First-principles data

* AmS2 (americium disulfide) (space group P2_1/c): DFT (r2SCAN) density of states at the Fermi energy 0.89 per eV per atom
* Li2W2O7 (space group P-1): r2SCAN+rVV10 bulk modulus K 65 GPa
* Rb3Ce(AsO4)2 (space group P-3m1): hybrid DFT (HSE06) computed minimum direct band gap 3.79 eV
* Ag6AuBi (space group P-6m2): DFT (r2SCAN) shear modulus 22.4 GPa, modulus of elasticity 62.3 GPa, Poisson's ratio ν 0.39, volumetric mass density 11.6 g/cm³, modulus of hydrostatic compression 92.9 GPa, A^U 0.21
* KTaAs2 (space group I-42d), -0.8% biaxial strain in the (001) plane: r2SCAN+SOC computed band-gap energy 0.77 eV
* La3Ti4O12 (space group Amm2): r2SCAN+U worst-axis resistivity scaling figure of merit ρ0 × λ 54.5 ×10⁻¹⁶ Ω m², degree of spin polarization of the current 100 %
* Sr2Pd5Zn4 (space group Fmmm): DFT (r2SCAN) Sr 4d contribution to N(EF) in states per eV per Sr atom 0.46, Pd 4d contribution to N(EF) in states per eV per Pd atom 0.14, Zn 3d contribution to N(EF) in states per eV per Zn atom 0.008
* Sc2(TeO3)3 (scandium tellurite) (space group P2_1/c): DFT (r2SCAN) electron effective mass 4.10 m_0
* Sr6Co3FeO12 (space group C2): r2SCAN+U atomic volume 13.0 Å3/atom
* Y2Sc2ZrP3 (space group I-4m2): r2SCAN+rVV10 ΔHf -1.25 eV atom⁻¹
* SrCu2Zn2 (space group I4/mmm): DFT (r2SCAN) Cu quadrupolar coupling magnitude 12.8 MHz, position of the highest-frequency peak in the copper NQR spectrum 6.42 MHz, electric field gradient Vzz at Zn 1.43 ×10²¹ V/m², (Vxx − Vyy)/Vzz at the Zn site 0.00, Zn quadrupolar coupling magnitude 4.23 MHz, position of the highest-frequency peak in the zinc NQR spectrum 1.27 MHz
* BaSr2GaO4F (space group I4/mcm), V on Ga's site: hybrid DFT (HSE06) (2+/+) CTL above the VBM 2.38 eV, (2+/+) CTL below the CBM 3.35 eV, (+/0) CTL above the VBM 3.51 eV, donor ionization energy (+/0) 2.22 eV, acceptor ionization energy (0/-) 4.96 eV, (0/-) CTL below the CBM 0.78 eV
* Rb2SeI2Cl4 (space group I4/m), Cl vacancy: r2SCAN+rVV10 with HSE06 band edges (+/0) CTL above the VBM 0.83 eV, donor ionization energy (+/0) 1.17 eV, acceptor ionization energy (0/-) 1.39 eV, (0/-) CTL below the CBM 0.62 eV
* C8H11Br3Ti (space group P-1): r2SCAN+rVV10 atomic volume 12.3 Å3/atom; vs measured: volume = 12.73 Å³/atom (150 K, diffraction)
* TiS3 (titanium trisulfide) (space group Cmcm), ultrathin sheet, 1 layer: rVV10 computed band-gap energy 0.35 eV; vs measured: bulk TiS3 (P21/m): band gap = 1.3 eV
* Ca4PdAg (space group P4/mcc): DFT (r2SCAN) color coordinate L* 87, CIELAB a* -1, b* (CIELAB color) 14, chroma (C*ab) 14